crystal, space group, case, method, remark, result, measured
rhombohedral Zn3MoO6, #148, -, r²SCAN, -, hole eff. mass (directional harmonic avg.) 2.630 m₀, -
Sc5O6, C2/m, -, r²SCAN, -, D_calc 4.19 g/cm3; ΔE vs. competing phases 82 meV atom⁻¹; E_coh per atom 6.81 eV per atom; DOS(E_F) 0.36 per eV per atom, -
tetragonal FeGa2S4, #121, -, r²SCAN, -, S-site V_zz -9.93 ×10²¹ V/m²; S quadrupolar asymmetry parameter η_Q 0.61; modulus of the sulfur nuclear quadrupole coupling e²Qq/h 16.7 MHz; highest ν_NQR(S) 8.84 MHz, -
ThO2, Fm-3m, -, "PET-OMat (a learned potential that was trained on PBE), at its own relaxed structure and not DFT's", -, enthalpy of formation -3.90 eV per atom, "formation enthalpy -1226.4 kJ/mol (fluorite, 298 K, combustion calorimetry)"
tetragonal K2CdCl2Br2, #139, on the lattice of Rb2CdCl2Br2, PET-OMat-S+D3(BJ) (machine-learned potential), -, lowest Γ-point phonon frequency excluding acoustic modes (imaginary reported as negative) 34.58 cm-1, -
monoclinic Y3Pd4Al2, #12, -, r²SCAN, -, lightness in the CIE L*a*b* color space 79; CIELAB a* -1; b* value 15; CIELAB chroma 15, -
monoclinic Ca3AuGa3, #12, -, r²SCAN, -, ε_2^inter(3 eV) 6.9; ε_2^inter(5 eV) 5.9, -
monoclinic Au3AlSbBi, #11, -, r²SCAN, -, DOS within ~0.4 eV of E_F 0.352 states/eV per atom, -
Mg6HfO8, Fm-3m, -, r²SCAN, -, volume per atom 10.5 A^3/atom, -
monoclinic CaY2Pd4Ga2, #12, -, r²SCAN, -, resistivity–mean free path product along the worst axis 28.9 ×10⁻¹⁶ Ω m², -
monoclinic LiNb3O8, #8, at 4 GPa, DD-RSH-CAM, -, calculated min. direct gap 5.191 eV, "LiNb3O8 (P21/c) at ambient pressure: band gap 3.76 eV (powder, diffuse reflectance)"
monoclinic Zr5Co2, #15, -, r²SCAN, -, mean interband ε″ (800–2500 nm) 46, -
hexagonal Fe2Co2PtNi, #183, 1 + 1 superlattice, LDA, -, DOS within ~0.4 eV of E_F 1.216 states/eV per atom; electron spin polarization in an energy window around E_F -15.85 %; largest atomic spin magnetic moment 1.893 μB; orbital magnetic moment μ_L of the most magnetic species 0.037 μB, -
cubic CdF2(111) covered by fcc Cu(111), -, -, r2SCAN+rVV10, -, minimum interfacial distance 2.25 Å; interface dipole barrier 0.0221 eV, -
"amorphous SiO2-MgO (47 mol% MgO, balance SiO2)", -, -, r2SCAN+rVV10, a learned potential made the glass, mean Born effective charge (BEC) on magnesium atoms 2.03 e; mean Born effective charge (BEC) on oxygen atoms -1.69 e; mean Born effective charge (BEC) on silicon atoms 3.06 e, -
rhombohedral MgCN2, #166, -, r²SCAN, -, unit-cell parameter a 3.255 Å; length of lattice vector c 14.13 Å; D_calc 2.472 g/cm3; average nearest-neighbour interatomic distance 1.467 Å, "a = 3.273, c = 14.128 Å (powder X-ray diffraction)"